Calculated properties

samarium cobalt germanide Sm3Co2Ge3 (Cmcm, no. 63)
functional: r2SCAN meta-GGA
nearest-neighbour Co–Ge distance: 2.40 Å
nearest-neighbour Sm–Ge distance: 2.97 Å

Ru in contact with AlGaN2(10-10)
functional: r2SCAN meta-GGA
specific interface energy γi: 2.98 J m⁻²

Au2B (P63/mmc)
functional: SevenNet-0 (machine-learned potential)
remark: doubtful: it relaxed to a cell whose proportions differ from the given one's by over 8%
E_form: 0.6 eV atom⁻¹

rubidium arsenide Rb3As (P63/mmc, no. 194), positive charge carriers (holes)
functional: r2SCAN + SOC
remark: The undoped crystal's own electrons and holes change the coefficient by 10 μV/K or more up to 10¹⁹ per cm³ at 300 K, up to 10²⁰ at 600 K and up to 10²¹ at 900 K, and the second set's often at heavier doping and lower temperature too. Those values, of which some even have their sign reversed, hang on the gap, and on giving electrons and holes the same relaxation time. r2SCAN usually makes a gap too narrow. HSE06 gives these bands a gap of 0.39 eV
thermoelectric power at 600 K and a carrier density of 1e+18 cm⁻³: -146 uV/K
thermoelectric power at 600 K and a carrier density of 1e+19 cm⁻³: -133 uV/K
thermoelectric power at 600 K and a carrier density of 1e+20 cm⁻³: 208 uV/K
thermoelectric power at 600 K and a carrier density of 1e+21 cm⁻³: 185 uV/K

tantalum hafnium molybdenum phosphide Ta2HfMoP4 (P3m1, no. 156)
functional: r2SCAN meta-GGA
atomic volume: 16 Å^3/atom

Tm2Ba3O5Cl2 (I4/mmm, no. 139)
functional: r2SCAN meta-GGA
strongest IR peak position: 230 cm-1
intensity of the strongest IR band: 2578 km/mol
total infrared intensity: 7211 km/mol
highest LO frequency of the IR-active modes: 739 cm-1

amorphous Hf2Si2O5N2, Al on Si's site, mean over sites
functional: r2SCAN meta-GGA
remark: the same calculation in HSE06 failed its lab check in oxides; a learned potential made the glass
ε(−1/0) − Ev: 0.45 eV

barium magnesium silicide Ba5Mg4Si4 (I4/m, no. 87)
functional: r2SCAN meta-GGA
remark: elastically unstable
mass per unit volume: 3.79 g/cc

magnesium zinc nitride Mg8ZnN6 (P63/mcm, no. 193), electrons in the conduction band
functional: r2SCAN + SOC
thermoelectric power at 600 K and a carrier density of 1e+18 cm⁻³: -375 uV/K
thermoelectric power at 600 K and a carrier density of 1e+19 cm⁻³: -189 uV/K
thermoelectric power at 600 K and a carrier density of 1e+20 cm⁻³: -60 uV/K

cobalt nickel germanide CoNi3Ge4 (Pm, no. 6)
functional: r2SCAN meta-GGA
ρ × λ (worst axis): 33.6 ×10⁻¹⁶ Ω m²

Zn3HgS3Se (Pm)
functional: r2SCAN meta-GGA
CBM effective mass: 0.14 mₑ

Sr2PbSnSe4 (P2/m)
functional: HSE06 hybrid DFT
calculated direct band gap: 1.77 eV
calculated SOC-corrected band gap: 1.53 eV
calculated minimum vertical band gap in the presence of SOC: 1.53 eV

GdSiO3(OH) (P21/c)
functional: r2SCAN meta-GGA
absolute value of eQV_zz/h at the hydrogen nucleus: 0.267 MHz
H NQR frequency ν_NQR (highest line): 0.202 MHz
electric field gradient Vzz at Si: 3.59 ×10²¹ V/m²
electric field gradient asymmetry η at the silicon nucleus: 0.57

indium aluminum nitride In2AlN3 (Cmc21, no. 36)
functional: r2SCANh
low-frequency dielectric constant: 10

strontium zirconium titanium oxide Sr4ZrTi3O12 (I4mm, no. 107)
functional: r2SCAN with the gap of HSE06, with independent particles
maximum principal long-wavelength index of refraction: 2.13
single-oscillator energy E0: 7.9 eV

pyrite-type GeN2 (Pa-3, no. 205)
functional: HSE06 hybrid DFT
calculated largest Eg near the Fermi energy: 3.896 eV
calculated energy gap between occupied and unoccupied states: 3.896 eV

InGeSe (R-3m), F on Se's site
functional: r2SCAN+rVV10 with HSE06 band edges
ε(−1/+1) − Ev: 0.56 eV
Ec − ε(−1/+1): 0.19 eV

beta-GaO2H
functional: r2SCAN meta-GGA
electric field gradient Vzz at Ga: 2.71 ×10²¹ V/m²
electric field gradient asymmetry η at the gallium nucleus: 0.95
absolute value of eQV_zz/h at the gallium nucleus: 11.2 MHz
Ga NQR frequency ν_NQR (highest line): 6.37 MHz
electric field gradient Vzz at H: 2.24 ×10²¹ V/m²
electric field gradient asymmetry η at the hydrogen nucleus: 0.07

zirconium vanadium silicide ZrVSi (P4/nmm, no. 129)
functional: r2SCAN meta-GGA
one-dimensional r.m.s. amplitude of vibration of zirconium atoms at 0 K: 0.033 Å
one-dimensional r.m.s. amplitude of vibration of vanadium atoms at 0 K: 0.039 Å
one-dimensional r.m.s. amplitude of vibration of silicon atoms at 0 K: 0.045 Å

strontium nickel platinum silicide Sr2NiPt4Si3 (P-4m2, no. 115)
functional: r2SCAN meta-GGA
mean Sr Bader volume: 16.6 Å³
mean Ni Bader volume: 13.1 Å³
mean Pt Bader volume: 24.0 Å³
mean Si Bader volume: 13.1 Å³

NaK4At5 (R-3m, no. 166), neutral antisite At on the K sublattice (At_{K}) (site 2 of 2), 30-atom supercell, referenced to the pure elements
functional: GGA-PBEsol
defect formation energy: 3.8 eV

hexagonal WSi2
functional: DFT-LDA
atomic volume: 13 Å^3/atom
observed: WSi2 (I4/mmm): volume = 13.48 Å³/atom (diffraction)

yttrium bismuth selenide Y5Bi4Se (I4/m, no. 87), (100)-oriented surface, top layer a half-occupied layer of YSe, then YBi
functional: r2SCAN+rVV10
work function φ: 3.3 eV

Ir5Sc2GeB2 (P4/mbm, no. 127)
functional: r2SCAN meta-GGA
Sc 3d projected DOS at the Fermi level (states/eV per Sc atom): 0.14
Ir 5d projected DOS at the Fermi level (states/eV per Ir atom): 0.28
Ge 4s projected DOS at the Fermi level (states/eV per Ge atom): 0.096
Ge 4p projected DOS at the Fermi level (states/eV per Ge atom): 0.13
B 2p projected DOS at the Fermi level (states/eV per B atom): 0.069